DFT (PBEsol) predicts that cubic TiTa15 (space group Pm-3m, cubic) has a frequency of the lowest Γ-point optical mode (negative values denote imaginary frequencies) of 83.33 cm-1.

Experiment gives Cu2ZnGeS4 (I-4) a refractive index of 2.65 (at 886 nm, variable-angle spectroscopic ellipsometry). r²SCAN shifted to the HSE06 gap gives kesterite Cu2ZnGeS4 (space group I-4) a refractive index perpendicular to the c axis at 589 nm of 3.11 and a nc(589 nm) of 3.04.

As measured, BaO (Fm-3m) has a bulk modulus of 75.4 GPa. r²SCAN+rVV10 gives hexagonal BaO (space group P63/mmc, hexagonal) a pressure coefficient of the band gap dE_g/dP of 3.7 meV/GPa, a calculated dE_g/d ln V of -0.23 eV, a calculated change in the smallest direct energy gap per unit volumetric strain of -0.28 eV and a bulk modulus (K) of 63.0 GPa.

strained cells' levels (r²SCAN, without spin-orbit coupling) predicts that HgS (space group C2/c) (temperature: 900, bands: hse06, carriers: electrons, doping: 19) has a deformation potential constant E1 for electrons of 1.3 eV.

r²SCAN+rVV10 predicts that tetragonal ordered Na2Se0.5S0.5 (space group I41/amd, tetragonal) has a me* of 0.29 m_e.

r2SCAN meta-GGA gives orthorhombic PrPtAl (space group Pnma, orthorhombic) a C44 of 51.9 GPa, a C55 of 23.2 GPa and a C66 of 30.8 GPa.

r²SCAN+rVV10 gives tin dioxide (100) with a CuAu(101) overlayer (remark: this method failed a lab check: a work of adhesion's change between two substrates) a work of interfacial separation per unit area of 1.01 J m⁻², a work of adhesion (lesser of the work of separation and twice the metal surface energy) of 1.01 J m⁻² and a θc of 106 degrees.

r²SCAN+U predicts that Mn3TiO6 (space group P1) has an absolute difference between majority- and minority-spin VBM energies of 2.08 eV and an opposite-spin conduction band edge above the CBM of 1.62 eV.

PET-OMAD-S+D3(BJ) (machine-learned potential) gives Hf2SnSSe5 (space group P3m1) (+2.4% uniaxial strain along [11-20]) a frequency of the lowest Γ-point optical mode (negative values denote imaginary frequencies) of 25.04 cm-1.

r2SCAN meta-GGA predicts that tetragonal ZrNbCu (space group P4/nmm, tetragonal) has a Vzz at the Zr nucleus of 1.33 ×10²¹ V/m², an electric field gradient asymmetry η at the zirconium nucleus of 0.00, a size of the Zr NMR quadrupolar coupling CQ of 5.66 MHz, a frequency of the uppermost Zr NQR line of 1.70 MHz, a Vzz at the Nb nucleus of 5.65 ×10²¹ V/m² and an electric field gradient asymmetry η at the niobium nucleus of 0.00.

DFT (PBEsol) gives Ti2GaN (space group R3m) a volume of 12.7 Å3/atom.

DFT (PBEsol) predicts that cubic LiTaIrAl (space group F-43m, cubic) has a frequency of the lowest Γ-point optical mode (negative values denote imaginary frequencies) of 172.3 cm-1, a mean electronic dielectric constant ε∞ of 20.92, a mean long-wavelength refractive index of 4.574 and a birefringence (ne − no) of 0.000.